Computed values

HSE12 run on CdP2 (space group Pna21), +2% biaxial strain in the (100) plane finished: theoretical electronic band gap = 2.28 eV [experimental value: unstrained CdP2 (P43212): band gap 2.06 eV (single crystal, 300 K)]
HSE06 run on Cs₄SnBr₆ (space group R-3c, rhombohedral) finished: theoretical electronic band gap = 4.07 eV
HSE06 run on K₂PdPtO₄ (space group Amm2, orthorhombic) finished: theoretical electronic band gap = 1.59 eV
HSE06 run on Ba₂NiTcO₆ (space group R-3m, rhombohedral) finished: theoretical electronic band gap = 1.29 eV